{"compound": "ZrRuAl₂", "space_group": "F4̄3m", "method": "PET-OMAD-S (machine-learned potential)", "lowest Γ-point phonon frequency excluding acoustic modes (imaginary reported as negative) [cm-1]": 140.8, "mean linear expansion coefficient α at room temperature [ppm/°C]": 11.74, "heat-capacity-weighted average of the mode Grüneisen parameters at room temperature": 2.177, "C_p at room temperature [J/(mol K)]": 92.92, "S(298.15 K) [J/(mol K)]": 120.36}
{"compound": "bridgmanite (MgSiO₃)", "space_group": "Pnma", "method": "r²SCAN", "phonon entropy at 50 K [J/(mol K)]": 0.5, "phonon entropy at 100 K [J/(mol K)]": 6.0, "phonon entropy at 200 K [J/(mol K)]": 30.0, "phonon entropy at 298 K [J/(mol K)]": 57.0, "phonon entropy at 600 K [J/(mol K)]": 125.0, "phonon entropy at 1000 K [J/(mol K)]": 183.5, "experimental value": "standard entropy 57.9 J/(mol K) (298.15 K, relaxation calorimetry)"}